Within DFT-LDA, Hf3TiIn (Cmcm) (remark: doubtful: it includes the strain energy of another functional's geometry) is found to have an E_form of -0.09 eV per atom.

Within GGA-PBEsol, Zr4TiIn (P4/mmm) is found to have an E_form of -0.10 eV per atom.

InHfS2 (P3m1) was studied in r2SCAN+rVV10, where its E_form equals -1.30 eV per atom.

Ti2TaC3 (Pnma) was studied in r2SCAN meta-GGA, where its E_form equals -0.95 eV per atom.

Pt2Ag3 (R-3m) was studied in GGA-PBEsol, where its E_form equals -0.04 eV per atom.

Within GGA-PBEsol, MgLuZn (P-62m) is found to have an E_form of -0.23 eV per atom.

Cr3Ni2Rh3 (Immm) was studied in r2SCAN meta-GGA, where its E_form equals -0.07 eV per atom.

Rh3Sn4 (R-3m) was studied in r2SCAN meta-GGA, where its E_form equals -0.33 eV per atom.

Within r2SCAN meta-GGA, Ba2AuIn3Ga4 (P-4m2) is found to have an E_form of -0.50 eV per atom.

TlCrGeSeS3 (P-1) was studied in r2SCAN meta-GGA, where its E_form equals -0.64 eV per atom.

CaLaGe2 (Amm2) was studied in r2SCAN meta-GGA, where its E_form equals -0.83 eV per atom.

WZr3C4 (Amm2) was studied in HSE06 hybrid DFT, where its E_form equals -0.15 eV per atom.

Within GGA-PBEsol, ZnMnSi (P4/nmm) (remark: not the ground state) is found to have an E_form of -0.17 eV per atom.

Cs4IrS4 (C2/m) was studied in HSE06 hybrid DFT (remark: not the ground state), where its E_form equals -0.83 eV per atom.

Within r2SCAN meta-GGA, Na3Mn2NpS6 (C2/m) is found to have an E_form of -1.41 eV per atom.

LaNi4Zn2 (I4/mmm) was studied in DFT-LDA, where its E_form equals -0.27 eV per atom.

As measured, Ag7AsS6 (P213) has a formation enthalpy of -201 kJ/mol (by electromotive force measurements). argyrodite-type Ag7AsS6 was studied in revPBE, where its E_form equals -0.05 eV per atom.

HfTiZn2 (P4mm) was studied in GGA-PBEsol, where its E_form equals -0.15 eV per atom.

Ga3AlN3As (Pm) was studied in GGA-PBEsol, where its E_form equals -0.42 eV per atom.

ScInTe2 (R3m) was studied in r2SCAN+rVV10, where its E_form equals -0.98 eV per atom.

Within r2SCAN meta-GGA, CoBiAs (P21/c) is found to have an E_form of -0.06 eV per atom.

Within r2SCAN meta-GGA, Cr3Ni6Rh2 (P-1) is found to have an E_form of 0.02 eV per atom.

SiBiSe3 (R-3) was studied in DFT-LDA, where its E_form equals -0.38 eV per atom.

Ca2CdI6 (C2/m) was studied in HSE06+D3(BJ), where its E_form equals -1.76 eV per atom.

La2PdO2 (I4/mmm) was studied in GGA-PBEsol, where its E_form equals -2.46 eV per atom.

Within vdW-DF-cx, sodalite-type Ca4Al6WO16 (I-43m) is found to have an E_form of -3.01 eV per atom.

Within vdW-DF-cx, AuCu3-type LuPt3 is found to have an E_form of -1.06 eV per atom.

La2Co2Ga2N (C2/m) was studied in r2SCAN meta-GGA, where its E_form equals -0.65 eV per atom.

ordered Sr0.5Ca0.5AuZn (P-3m1) was studied in r2SCAN meta-GGA, where its E_form equals -0.63 eV per atom.

Within r2SCAN meta-GGA, SrCu3 (Pmmn) is found to have an E_form of -0.04 eV per atom.

Within SevenNet-l3i5 (machine-learned potential), CdYAl4 (Immm) is found to have an E_form of -0.25 eV per atom.

VCoNi2 (Amm2) was studied in r2SCAN meta-GGA, where its E_form equals -0.15 eV per atom.